C2H8Ag2ClN5O3S2 (space group P-1) by r2SCAN+rVV10 -> electron effective mass m* 16.00 m_e
CeIr2B2 (space group Fddd) by r2SCAN -> density of electronic states at ε_F 0.53 per eV per atom
Cm AlGa3N4(010) [wurtzite (11-20)] with a Pnma GeS(001) overlayer by r2SCAN+rVV10 -> work of separation W_sep 0.64 J m⁻², shortest distance across the interface 1.92 Å, interface dipole Δ -0.40 eV
chalcopyrite silver aluminum telluride, structure from r2SCAN with the rVV10 vdW correction by DD-r2SCANH with spin-orbit coupling -> calculated energy band gap 2.2 eV; vs measured: band gap 2.2 eV (chalcopyrite)
BaAuZn (space group P63/mmc) by r2SCAN -> average net Bader charge per Ba atom 1.26 e, average net Bader charge per Au atom -1.19 e, average net Bader charge per Zn atom -0.07 e
Cs2K2TiTe4 (space group C222) by LDA -> calculated energy band gap 1.5 eV
YCu2 (space group Imma) by r2SCAN -> hyperbolic window width 0.00 eV, absorptive part ε_2 of the interband dielectric function averaged from 800 to 2500 nm 48
YMoN2 (space group C2/m) by HSE06 -> calculated energy band gap 0.0 eV
InSe3 (space group P1), interstitial H, in the growth that favours it most by r2SCAN+rVV10 with HSE06 band edges (remark: further charges may be stable) -> formation energy in the +1 charge state with the Fermi level at the valence band maximum 0.23 eV, formation energy in the -1 charge state with the Fermi level at the valence band maximum 2.41 eV
LaBi3Te6 (space group P21/m), electron trapped by its own lattice distortion by r2SCAN+rVV10 (remark: no self-trapped carrier was found) -> trapping energy E_trap 0.00 eV
Ti2Pt2InBi (space group I-42d) by r2SCAN -> minimum Ti–Pt interatomic distance 2.65 Å, minimum Pt–In interatomic distance 2.69 Å, minimum Pt–Bi interatomic distance 2.73 Å
IrSb2 (space group P21/c), antimony vacancy defect, Wyckoff 4e, x = 0.35, y = 0.13, z = 0.62 by r2SCAN with HSE06 band edges (remark: further charges may be stable) -> (0/−1) CTL above the VBM 0.40 eV, (0/−1) CTL below the CBM 0.36 eV, (−1/−2) CTL above the VBM 0.60 eV, (−1/−2) CTL below the CBM 0.16 eV
ZnTe (space group F-43m), +3.6% shear strain between [110] and [001] by HISS -> electron effective mass m* 0.13 m_e; vs measured: unstrained ZnTe (F-43m): electron mass 0.13 m_e
RbLuTe2 (space group P63/mmc) by PET-MAD-S 1.6 (machine-learned potential) -> lowest optical phonon frequency at Γ (imaginary shown as negative) 26.48 cm⁻¹, lattice thermal conductivity (κ_xx + κ_yy + κ_zz)/3 at 300 K 2.660 W/m·K, κ_ph(300 K) perpendicular to the c axis 3.176 W/m·K, κ_ph ∥ c at 300 K 1.628 W/m·K, κ_l,avg (300 K, no isotope scattering) 2.692 W/m·K
Ba12RhPd5 (space group C2/m) by r2SCAN+rVV10 -> average Bader volume per Ba atom 45.2 Å^3, average Bader volume per Rh atom 41.2 Å^3, average Bader volume per Pd atom 42.7 Å^3
Ag2CdSnSe2Te2 (space group Fmm2) by HSE06 -> electron effective mass m* 0.08 m_e